GdScPd (P-62m) by DFT-PBE -> largest atomic moment 7.05 μB, magnetisation 1.26 T, size of the spin polarisation at Fermi level 17 %, lead of parallel spins over the best other order 4 meV per magnetic atom
Sr2OsO5 (C2/c) by DFT-r2SCAN -> largest atomic moment 0.76 μB, magnetisation 0.00 T, lead of parallel spins over the best other order -63 meV per magnetic atom
CrMoCl6 (R3) by r2SCAN+rVV10 (remark: the magnetic order is undecided) -> largest atomic moment 2.77 μB, magnetisation 0.38 T, lead of parallel spins over the best other order 0.0 meV per magnetic atom
Ca3La3AlBi2 (P-62m) by DFT-r2SCAN -> largest atomic moment 0.31 μB, magnetisation 0.14 T, size of the spin polarisation at Fermi level 57 %, lead of parallel spins over the best other order 40 meV per magnetic atom
Mn3O4 (R-3m) by r2SCAN+U -> largest atomic moment 4.20 μB, magnetisation 0.00 T [lab value: Mn3O4 (I41/amd): ordered moment = 4.2 μB (give or take 0.1, for Mn²⁺ on the tetrahedral site, the largest, at 10 K, by neutron diffraction, on a powder of the natural mineral); Mn3O4 (body-centred tetragonal, I41/amd): saturation magnetisation = 0.274 T (0 K)]
SmTbMn2O6 (P21/m) by r2SCAN+U+rVV10 (remark: 4f moments left out) -> largest atomic moment 3.35 μB, magnetisation 0.81 T, lead of parallel spins over the best other order 4 meV per magnetic atom
Hf3Ir (I-42m) by DFT-r2SCAN (remark: the magnetic order is undecided) -> largest atomic moment 0.09 μB, magnetisation 0.03 T, size of the spin polarisation at Fermi level 6 %, lead of parallel spins over the best other order 3 meV per magnetic atom
FeCrO3 (R-3) by r2SCAN+U -> largest atomic moment 3.90 μB, magnetisation 0.47 T, lead of parallel spins over the best other order -143 meV per magnetic atom
Fe2NiIrPt (Imm2) by DFT-r2SCAN -> largest atomic moment 3.38 μB, magnetisation 1.51 T, size of the spin polarisation at Fermi level 38 %, lead of parallel spins over the best other order 12.9 meV per magnetic atom
CrSBr (Pmmn) by DFT-r2SCAN (remark: the magnetic order is undecided) -> largest atomic moment 2.79 μB, magnetisation 0.50 T, lead of parallel spins over the best other order 0.0 meV per magnetic atom [lab value: ordered moment = 3.09 μB (orthorhombic FeOCl-type, for Cr, 1.8 K, neutron powder diffraction), saturation moment per atom = 0.9167 μB (orthorhombic layered van der Waals, single crystal, in a saturating field, magnetization)]
LuMnCo4 (P6/mmm) by DFT-r2SCAN -> largest atomic moment 3.24 μB, magnetisation 1.34 T, size of the spin polarisation at Fermi level 60 %, lead of parallel spins over the best other order 104 meV per magnetic atom
LuMnCoSi2 (I-4m2) by DFT-r2SCAN -> largest atomic moment 2.89 μB, magnetisation 0.55 T, size of the spin polarisation at Fermi level 62 %, lead of parallel spins over the best other order 10 meV per magnetic atom
Mn4CN2 (P4/mmm) by DFT-r2SCAN -> largest atomic moment 3.18 μB, magnetisation 0.05 T, size of the spin polarisation at Fermi level 32 %, lead of parallel spins over the best other order -173 meV per magnetic atom
NiCrSe2 (P-3m1) by DFT-r2SCAN -> largest atomic moment 3.21 μB, magnetisation 0.34 T, size of the spin polarisation at Fermi level 100 %, lead of parallel spins over the best other order 63 meV per magnetic atom
SrCaTc2O6 (Pmn21) by DFT-r2SCAN -> largest atomic moment 1.51 μB, magnetisation 0.00 T, lead of parallel spins over the best other order -284 meV per magnetic atom
Fe3MoN4 (Pm-3m) by DFT-r2SCAN -> largest atomic moment 3.44 μB, magnetisation 0.00 T, size of the spin polarisation at Fermi level 0.0 %, lead of parallel spins over the best other order -237 meV per magnetic atom
Co3InSe4 (C2) by DFT-r2SCAN -> largest atomic moment 2.26 μB, magnetisation 0.00 T, lead of parallel spins over the best other order -72 meV per magnetic atom
BaEuAuAs (F-43m) by DFT-PBE -> largest atomic moment 6.86 μB, magnetisation 0.70 T, size of the spin polarisation at Fermi level 87 %, lead of parallel spins over the best other order 9 meV per magnetic atom
UGaAl (P6/mmm) by DFT-r2SCAN -> largest atomic moment 2.53 μB, magnetisation 0.00 T, size of the spin polarisation at Fermi level 0.0 %, lead of parallel spins over the best other order -73 meV per magnetic atom
Cd2NiOsO6 (P21/c) by DFT-r2SCAN -> largest atomic moment 1.58 μB, magnetisation 0.00 T, size of the spin polarisation at Fermi level 100 %
EuRhIr (Imma) by DFT-r2SCAN -> largest atomic moment 6.69 μB, magnetisation 1.32 T, size of the spin polarisation at Fermi level 74 %, lead of parallel spins over the best other order 58 meV per magnetic atom
MnFeCoP (F-43m) by DFT-r2SCAN -> largest atomic moment 2.98 μB, magnetisation 1.37 T, size of the spin polarisation at Fermi level 100 %, lead of parallel spins over the best other order 143 meV per magnetic atom
ScCrF6 (R32) by r2SCAN+U -> largest atomic moment 2.40 μB, magnetisation 0.00 T, lead of parallel spins over the best other order -7 meV per magnetic atom
Sc3Zr5Co4Si8 (Pm) by DFT-r2SCAN -> largest atomic moment 0.96 μB, magnetisation 0.05 T, size of the spin polarisation at Fermi level 1 %, lead of parallel spins over the best other order -10 meV per magnetic atom